Calculated properties

scheelite LuO4V was studied in r²SCAN, where its bulk modulus equals 166 GPa. When LuO4V (I41/amd) is measured, the bulk modulus is 147 GPa (powder, high-pressure X-ray diffraction in methanol-ethanol).
Within r²SCAN+rVV10, tetragonal Cu2WS4(001) on a rock-salt LiF(100) substrate is found to have a work of separation of 0.23 J/m², a shortest distance across of 2.86 Å and an interface dipole of -0.04 eV.